Computed values

Al4BaS8Sr [C222] (under biaxial strain of -1% in the (100) plane) was studied in r²SCAN, where its energy relative to the unstrained cell equals 1.262 meV/atom and its mean in-plane stress, positive in tension equals -0.774 GPa.

GaIn3S3Se [Pm] (under biaxial strain of -2% in the (001) plane) was studied in PET-OMat-S (machine-learned potential), where its lowest optical phonon at the zone centre (negative if imaginary) equals 45.21 cm⁻¹.

Within r²SCAN, CuHf4Si3 [Pmm2] is found to have a volume of 17 Å³ per atom.

Nitrogen at the oxygen position in schafarzikite-type MgO4Sb2 (Wyckoff position 8g (0.18, 0.68, 0.25), chemical potential limit giving the lowest defect formation energy) was studied in r2SCAN with HSE06 band edges, where its formation energy with Fermi level at valence band top (charge +2) equals 2.64 eV, its formation energy with Fermi level at valence band top (charge 0) equals 2.89 eV and its formation energy with Fermi level at valence band top (charge -1) equals 4.24 eV.

Within r²SCAN, Ga9In2Sr3 [Immm] is found to have a wavelength (dip in reflectance) of 670 nm and a reflectance (dip in reflectance) of 59 %.

4H-structured silicon carbide (11−20) with a titanium(0001) overlayer was studied in r2SCAN+rVV10 (remark: this method failed its lab check), where its work of separation equals 4.43 J/m², its work of adhesion (at most twice the metal's surface energy) equals 4.43 J/m² and its contact angle equals 33 degrees.

A self-trapped hole (STH) in BaCuSeTe2Y [Cmcm] was studied in r2SCAN+rVV10 (remark: no self-trapped carrier was found), where its trapping energy equals 0.00 eV.

AgBiK14O20P4 [P1] was studied in r²SCAN, where its theoretical band gap equals 1.9 eV.

Ba3InP [C2/m] was studied in r2SCAN+rVV10, where its states at the Fermi level per eV per atom of its element (Ba 5d) equals 0.34, its states at the Fermi level per eV per atom of its element (In 5s) equals 0.007, its states at the Fermi level per eV per atom of its element (In 5p) equals 0.80 and its states at the Fermi level per eV per atom of its element (P 3p) equals 0.068.

The selenium vacancy in ordered Cd0.2Zn0.8Se [I-4m2] (4f site at (0, 0.5, 0.06)) was studied in r2SCAN with HSE06 band edges (remark: further charges may be stable), where its transition level above valence band (+2/0) equals 0.87 eV and its transition level below conduction band (+2/0) equals 1.24 eV.

Pnma TiSi(110) on P-43m Cu3TaS4(100) was studied in r2SCAN+rVV10, where its shortest distance across equals 2.25 Å and its interface dipole equals -0.0896 eV.

Within r²SCAN, Ba6F2NO3 [C2/m] is found to have a field gradient Vzz (N) of -0.87 ×10²¹ V/m², a field gradient's asymmetry (N) of 0.27, a quadrupole coupling size (N) of 0.428 MHz, a highest NQR line (N) of 0.350 MHz, a field gradient Vzz (F) of 0.22 ×10²¹ V/m² and a field gradient's asymmetry (F) of 0.29.

ordered SrZn1.5Cd2.5 [P-4m2] was studied in PET-MAD-S 1.6 (machine-learned potential), where its elastic constant C44 equals 22.02 GPa, its Poisson's ratio (Hill average) equals 0.331, its longitudinal speed of sound in a polycrystal equals 3.268 km/s, its transverse speed of sound in a polycrystal equals 1.642 km/s and its elastic Debye temperature equals 189.9 K.

Within r2SCAN+rVV10, Ag5Cl12Mn [C2/m] is found to have a spin polarisation at Fermi level of -72 %.

In experiments on CoSc2 (I4/mcm), the formation enthalpy is -80.09 kJ/mol (powder, direct synthesis calorimetry). Within r2SCAN+rVV10, CoSc2 [I4/mcm] is found to have a formation energy of -0.1 eV per atom.

Within r²SCAN, CsAl3(Se2O5)3(SeO3)2 [P-62c] is found to have a field gradient Vzz (Cs) of 5.10 ×10²¹ V/m², a field gradient's asymmetry (Cs) of 0.00, a quadrupole coupling size (Cs) of 0.423 MHz, a highest NQR line (Cs) of 0.091 MHz, a field gradient Vzz (Al) of -1.51 ×10²¹ V/m² and a field gradient's asymmetry (Al) of 0.11.

FeLiO6Pm2 [R-3] was studied in r2SCAN+U, where its electron mass (in the ab plane) equals 4.5 m_e and its electron mass (along c) equals 2.0 m_e.

LaNiOs [Imma] was studied in r²SCAN, where its interband ε2 (3 eV) equals 20 and its interband ε2 (5 eV) equals 10.

Within r²SCAN, CuIr4La2Sn3 [P-4m2] is found to have an absorption of a small sphere in water (400 to 700 nm) of 17 μm²/μm³ and an absorption of a small sphere in water (700 to 1350 nm) of 4.7 μm²/μm³.

CaFe3O12Si4 [C2] was studied in r2SCAN+U and HSE06 (remark: has imaginary modes), where its electronic permittivity equals 3.09, its refractive index equals 1.76, its birefringence equals 0.036, its reflectance below the gap equals 0.075, its electronic polarisability equals 21.9 Å³ per formula unit and its highest polar longitudinal frequency equals 1110 cm-1.

Hf2ZrSi [Cmcm] was studied in r²SCAN, where its interband ε2 (3 eV) equals 13 and its interband ε2 (5 eV) equals 9.2.

BaO6PbZr2 [Pmm2] was studied in PBEsol, where its formation energy equals -3.0 eV per atom.

Within r2SCAN+U, neodymium iron garnet (Fe5Nd3O12) is found to have a site moments without 4f moments (O) of 0.07 μB.

Co9Ta2Ti [P4/mmm] was studied in r²SCAN, where its bulk modulus equals 234 GPa.

VCr2Ga [Ama2] was studied in r²SCAN, where its states at the Fermi level equals 0.52 per eV per atom.

Experiment gives Co2Zr (Fd-3m) a formation enthalpy of -107 kJ/mol (298 K, direct synthesis calorimetry). Within r2SCAN+D4, cubic Laves phase Co2Zr is found to have a formation energy of -0.2 eV per atom.

Cl6HfHg3S2 [P21/c] was studied in r2SCAN+rVV10, where its electron mass within layers equals 0.79 m_e, its electron density of states mass equals 0.79 m_e, its effective density of conduction states at 300 K equals 1.8e+19 per cm³, its distance to the next conduction band equals 0.00 eV, its hole mass equals 3.3 m_e and its hole mass within layers equals 5.9 m_e.

A nitrogen antisite on the indium site in ordered In0.125Al0.875N [Cm] was studied in r2SCAN with HSE06 band edges, where its unpaired electrons (charge +2) equals 0.00, its unpaired electrons (charge +1) equals 1, its unpaired electrons (charge 0) equals 0.00, its unpaired electrons (charge -1) equals 1 and its unpaired electrons (charge -2) equals 0.00.

Al2InPd3 [P4/mmm] was studied in r²SCAN, where its shear modulus equals 52.7 GPa, its Young's modulus equals 142 GPa, its Poisson ratio equals 0.34, its density equals 8.83 g/cm³, its hydrostatic bulk modulus equals 152 GPa and its universal anisotropy index equals 0.61.

CoNi3 [I4/mmm] was studied in EAM (force field), where its lowest optical phonon at the zone centre (negative if imaginary) equals 205.4 cm⁻¹.

Ca3I8Na2 [C2/m] was studied in r2SCAN+rVV10, where its field gradient Vzz (Na) equals 0.22 ×10²¹ V/m², its field gradient's asymmetry (Na) equals 0.11, its quadrupole coupling size (Na) equals 0.548 MHz and its highest NQR line (Na) equals 0.275 MHz.

Within r2SCAN+rVV10, a hafnium nitride (100) [Fm-3m]/lithium zinc nitride (100) [F-43m] stack (remark: this method failed a lab check: work of separation) is found to have a work of separation of 2.52 J/m².